{"compound": "VCoP", "space_group": "Pnma, #62", "method": "HSE", "calculated band gap Eg [eV]": 0.24}
{"compound": "BiGaTeO6", "space_group": "P312, #149", "method": "r²SCAN+D3(BJ)", "calculated band gap Eg [eV]": 2.86, "experiment": "band gap 3.49 eV (298 K, UV-vis diffuse reflectance)"}
{"compound": "Ca3B2N4", "space_group": "Immm, #71", "method": "HSE", "calculated band gap Eg [eV]": 2.52}
{"compound": "barium tellurate", "space_group": "P21/c, #14", "system": "(001) surface, 20.3 Å thick", "method": "sX-LDA", "calculated band gap Eg [eV]": 4.06}
{"compound": "TlAsH2Cl8", "space_group": "P-1, #2", "method": "r²SCAN+rVV10", "calculated band gap Eg [eV]": 2.04}
{"compound": "Fe2Co2Pd5Au3", "space_group": "Cm, #8", "method": "HSE", "calculated band gap Eg [eV]": 0.00}
{"compound": "C12H16Cl2O2", "space_group": "P21/c", "method": "HSE", "calculated band gap Eg [eV]": 4.47}
{"compound": "TaNbRu2Sb2", "space_group": "Pm, #6", "method": "HSE", "calculated band gap Eg [eV]": 1.10}
{"compound": "BaMo2O4", "space_group": "I41/amd", "method": "HSE", "calculated band gap Eg [eV]": 2.54}
{"compound": "BaYZn2Ge2", "space_group": "P-3m1, #164", "method": "r²SCAN", "calculated band gap Eg [eV]": 0.00}
{"compound": "half-Heusler TiPdGe", "system": "+1.5% equibiaxial strain in (110), other strain components zero", "method": "revPBE0", "calculated band gap Eg [eV]": 1.54}
{"compound": "delafossite ScCuO2", "space_group": "R-3m, #166", "method": "HSE", "calculated band gap Eg [eV]": 3.66, "experiment": "optical gap 3.88 eV (3-layer polytype, powder, UV-vis absorption spectra)"}